First-principles data

At the DFT (r2SCAN) level, MgSc2O4 [Fd-3m] shows an ω_LO,max of 700 cm-1. According to r²SCAN+rVV10, C12H12Cl4N10Zn [P-1, triclinic] has an average atomic basin volume of zinc from Bader analysis of 12.5 Å3, an average atomic basin volume of carbon from Bader analysis of 9.9 Å3, an average atomic basin volume of nitrogen from Bader analysis of 13.8 Å3, an average atomic basin volume of hydrogen from Bader analysis of 4.7 Å3 and an average atomic basin volume of chlorine from Bader analysis of 33.6 Å3. According to r²SCAN with spin–orbit coupling, holes in the valence band of Mg2ZnWN4 [I-42m, tetragonal] has a thermopower at 900 K for a doping level of 1e+18 cm⁻³ of 817 μV/K, a thermopower at 900 K for a doping level of 1e+19 cm⁻³ of 619 μV/K, a thermopower at 900 K for a doping level of 1e+20 cm⁻³ of 421 μV/K and a thermopower at 900 K for a doping level of 1e+21 cm⁻³ of 226 μV/K. According to r²SCAN shifted to the HSE06 gap, La3Tc2O10 [C2/m, monoclinic] has a refractive index at 589 nm in a direction 11° from the a axis of 2.41, a 589 nm refractive index for polarization 35° off the c-axis of 2.60 and a refractive index n at 13° from [010] (λ = 589 nm) of 2.70. At the r²SCAN+rVV10 level, BaMnSe2 [P21/c, monoclinic] shows a C46 of -1.5 GPa. At the r²SCAN+U level, Mg2FeSbO6 [R3] shows an E above hull of 16 meV/atom, a volumetric mass density of 5.06 g cm⁻³ and a DFT+SOC formation energy of -2.259 eV atom⁻¹. At the DFT (r2SCAN) level, NdCo4B [P6/mmm] shows an average volume per atom of 12.8 Å³/atom. Experiment gives it a volume of 12.84 Å³/atom (diffraction). According to DFT (r2SCAN), V2CrSi [Ama2, orthorhombic] (remark: metallic, and in good metals electrons carry most of the heat) has a B/G ratio of 1.71, a longitudinal sound velocity of 8.10 km s⁻¹, a sound velocity v_T (shear mode) of 4.65 km s⁻¹, an average speed of sound of 5.16 km s⁻¹, a Θ_D of 668 K and a minimum phonon thermal conductivity of 1.8 W/(m K). At the DFT (r2SCAN) level, BaCoCu2 [R-3m, rhombohedral] shows a bulk modulus of 56 GPa. At the DFT (r2SCAN) level, Ca2Ir2Zn3Ga [Cm, monoclinic] shows a bare conduction-electron plasma energy E_p of 3.71 eV, a minimum unscreened ħω_p over polarizations of 2.33 eV, a lowest plasmon excitation energy of 13.36 eV, a plasmonic figure of merit −ε′/ε″ at 633 nm of 0.43, a total solar absorptance of an opaque surface of 38 % and a daylight transmittance of a 10 nm film of 24 %. According to r²SCAN with HSE06 band edges, v_Al in YAG (Y3Al5O12) [Ia-3d, cubic] (Wyckoff position 24d at (0.38, 0, 0.25)) has a transition level ε(−3/−2) measured from the VBM of 3.00 eV and a transition level ε(−3/−2) measured down from the CBM of 3.25 eV. According to DFT (r2SCAN), Ti2Pd3Au [P4mm, tetragonal] has a Ti 3d orbital occupancy per atom of 2.7, an occupied Ti 3d band centre relative to E_F of -2.21 eV, a Pd 4d orbital occupancy per atom of 9.3, an occupied Pd 4d band centre relative to E_F of -3.28 eV, an Au 5d orbital occupancy per atom of 9.6 and an occupied Au 5d band centre relative to E_F of -5.12 eV. According to r²SCAN with spin–orbit coupling, CrVO4 [C2/m, monoclinic] has a MCA constant of 0.060 MJ/m³, an E_MAE of 0.025 meV per magnetic atom and a spin magnetization μ₀M of 0.51 T. At the DFT (r2SCAN) level, YHfFe4 [F-43m, cubic] shows an yttrium site moment of -0.48 μB, a hafnium site moment of -0.84 μB and an iron site moment of 2.53 μB. At the DFT (r2SCAN) level, a random alloy of CuAl0.25Fe0.75S2 [I-42d] shows a volumetric mass density of 4.03 g cm⁻³ and a relative volume deviation from Vegard's law of 0.3 %. At the DFT (r2SCAN) level, Sc4RhIr3 [I4/mmm, tetragonal] shows a real part of the dielectric function at 633 nm of -9.0 and an Im(ε) at 633 nm of 11. At the DFT (r2SCAN) level, ordered Ba0.25Ca0.75Mg [P4/mmm, tetragonal] shows a Ca–Mg nearest-neighbor distance of 3.44 angstrom and a Ba–Mg nearest-neighbor distance of 3.63 angstrom. According to MS0, Ti4Ru [R-3m, rhombohedral] has an average volume per atom of 15.9 Å³/atom. According to DFT (r2SCAN), a (100) slab of La2Ni4GaP3 [P-4m2, tetragonal] (top layer LaNi2GaP, then LaNi2P2) has a work function Φ of 3.87 eV. At the DFT (r2SCAN) level, LaAu7Ga5 [Imm2, orthorhombic] shows a real part of the dielectric function at 633 nm of -20 and an Im(ε) at 633 nm of 21. At the r²SCAN with HSE06 band edges level, Mg on Y's site in rhombohedral YOF [R-3m] shows a no. of unpaired electrons for defect charge +2 of 1, a no. of unpaired electrons for defect charge +1 of 0.00 and a no. of unpaired electrons for defect charge -1 of 0.00. According to PBEsol+U, ordered Cd0.2Zn0.8Se0.4Te0.6 [R3m, rhombohedral] has a reciprocal of the direction-averaged inverse hole effective mass of 0.208 m₀. According to DFT (r2SCAN), Lu4N2S3 [C2/m, monoclinic] has an electron mass parallel to the b-axis of 0.40 m₀, an electron effective mass in a direction tilted 4 degrees from the a axis of 2.2 m₀ and an electron effective mass at 4° from the normal to the ab plane of 7.6 m₀. At the r²SCAN+rVV10 shifted to the HSE06 gap level, Sr2SeBr2 [R-3m, rhombohedral] shows a threshold energy for direct absorption of 1 per micrometer of 4.71 eV, a theoretical blueshift of the absorption onset from the bandgap of 0.32 eV, a threshold energy for direct absorption of 10 per micrometer of 4.76 eV, a linear absorption coefficient (direct transitions, 589 nm) of 0.00 per μm and an ideal PCE at 0.5 μm absorber thickness (direct transitions only) of 0.0 %. At the r²SCAN+rVV10 level, C9H15NO7S [P1, triclinic] shows a theoretical direct gap E_g^dir of 5.76 eV. According to HSE06+D3(BJ), ZrVTe4 [P2/m, monoclinic] has a DOS spin polarization near E_F of 31.21 % and a largest local magnetic moment (spin contribution) of 1.950 μB. At the r²SCAN+U level, SnVSbO6 [P-31c] shows a theoretical bandgap energy of 0.91 eV. At the r²SCAN with HSE06 band edges level, P_Ga in ordered GaSb0.5P0.5 [I-42d, tetragonal] (in the growth limit that most favours this defect) shows an energy of defect formation with the Fermi level at the gap centre of 2.64 eV. According to DFT-LDA, ordered HfPtGe0.5Sn0.5 [R3m, rhombohedral] has a reciprocal of the direction-averaged inverse hole effective mass of 0.366 m₀. At the r²SCAN+rVV10 level, ZnWS4 [I222, orthorhombic] shows a volumetric mass density of 4.18 g cm⁻³ and a cohesive energy (E_coh) of 4.26 eV atom⁻¹. According to r²SCAN+D4, CuAg2C3N3Se2S [Cm, monoclinic] has a ⟨ε_∞⟩ of 3.815 and an isotropically averaged refractive index n(λ → ∞) of 1.953. According to DFT (r2SCAN), Fe6SiB2 [Immm] has a Fe 3d orbital occupancy per atom of 6.8, an occupied Fe 3d band centre relative to E_F of -2.89 eV, a Si 3p orbital occupancy per atom of 3.1, an occupied Si 3p band centre relative to E_F of -4.92 eV, a B 2p orbital occupancy per atom of 2.8 and an occupied B 2p band centre relative to E_F of -5.09 eV.